Within r2SCAN, PScZr in P4/nmm is found to have an electronic DOS in a window of about ±0.2 eV centered on the Fermi energy of 0.851 states/eV per atom, an orientationally averaged unscreened plasma frequency of 3.566 eV, a basal-plane Drude plasma energy ħω_p of 4.049 eV, a c-axis unscreened plasma energy of 2.314 eV, a direction-averaged ρλ of 12.75 10⁻¹⁶ Ω m² and a ρλ figure of merit for basal-plane transport of 10.07 10⁻¹⁶ Ω m².

Within r2SCAN+U, Mg₂Ni₂O₉Ta₂(0001) surface in P3̄c1 is found to have a surface formation energy of 1.3 J/m².

alpha-aluminum hydride was studied in vdW-DF2, where its computed band gap equals 1.8 eV. Experiment gives it an optical gap of 3.72 eV (powder, UV-vis diffuse reflectance absorption edge).

Within r2SCAN, HfIn₃Rh₄ in I4/mmm is found to have a L* value of 77, a CIE 1976 a* coordinate of 0.00, a b* value of 3 and a chroma in the CIE L*a*b* colour space of 3.

Within r2SCAN, Zr5Co4Ni in P4/mmm is found to have a calculated density of 7.56 g/cm^3, an E_compound − E_competing phases of 32 meV per atom, an energy of cohesion of 5.51 eV per atom and a N(EF) of 0.73 per eV per atom.

Within r2SCAN, Fe₄Mn₃Pd(100) surface in Fmmm is found to have a surface formation energy of 1.8 J/m².

Within r2SCAN-L, Zn at the In position in Ag₇Au₃In₂ in P2/m (1 in 4) is found to have an electronic DOS in a window of about ±0.4 eV centered on the Fermi energy of 0.286 states/eV per atom.

a Ni(111)/Ta-terminated tungsten carbide-structured TaN(101̄1) stack was studied in r2SCAN+rVV10, where its W_sep equals 4.69 J/m², its effective work of adhesion min(W_sep, 2γ_metal) equals 4.69 J/m², its contact angle θ equals 26.2 ° and its interfacial distance equals 2.14 Å.

Within PBEsol, AgGaIrRh in F4̄3m (on the lattice of IrRhZnGa) is found to have a lowest zone-centre optic mode frequency (negative when imaginary) of 162.1 cm-1.

Within TPSS, Fe2ZnSi in P4/mmm (+3% uniaxial strain along [001]) is found to have an electronic DOS in a window of about ±0.2 eV centered on the Fermi energy of 0.938 states/eV per atom, an average electron speed at the Fermi level of 2.692 10⁵ m/s, a spin polarisation in the vicinity of the Fermi level of -64.25 % and a highest spin moment of any atom of 0.799 μ_B.

Within r2SCAN, Au₂Sr₃ in R3̄ is found to have a second-order elastic constant C11 of 42.2 GPa, a second-order elastic constant C12 of 17.8 GPa, a second-order elastic constant C13 of 26.0 GPa, a second-order elastic constant C33 of 50.0 GPa, a second-order elastic constant C44 of 11.7 GPa and a second-order elastic constant C14 of -1.2 GPa.

The (114) surface of La2Pd4P3 in I-4m2 (ending in Pd over P) was studied in r2SCAN, where its mean tensile surface stress (τ11 + τ22)/2 equals 1.2 N/m.

Within r2SCAN with spin–orbit coupling, p-type carriers in AgBaFSe in P4/nmm is found to have a Seebeck coefficient S at T = 300 K and doping concentration 1e+18 cm⁻³ of 530 μV/K, a Seebeck coefficient S at T = 300 K and doping concentration 1e+19 cm⁻³ of 333 μV/K, a Seebeck coefficient S at T = 300 K and doping concentration 1e+20 cm⁻³ of 149 μV/K and a Seebeck coefficient S at T = 300 K and doping concentration 1e+21 cm⁻³ of 55 μV/K.

Within r2SCAN, a dilute W impurity in Ru₂Si in Pnma (remark: it replaces Si) is found to have a heat of solution ΔH_sol at the solubility limit of 0.19 eV and a volume change of 5.0 Å³ per solute atom.

AuIn₂Mg in Cmcm was studied in r2SCAN, where its density of states at the Fermi energy equals 0.33 per eV per atom.

Within r2SCAN, the (111) surface of B2 ScRu in Pm-3m (ending in Sc over Ru) is found to have a workfunction of 3.3 eV.